compound	symmetry	observed	method	result
silver molybdenum oxide Ag2Mo2O7	P-1, no. 2	smallest direct gap = 2.71 eV (diffuse reflectance)	r2SCANh	computed direct band gap 2.97 eV; ρ_calc 5.89 g/cm³; energy above the convex hull of competing phases 0 meV/atom
LiV2O5F	Cm, no. 8	-	r2SCAN+U	computed direct band gap 2.17 eV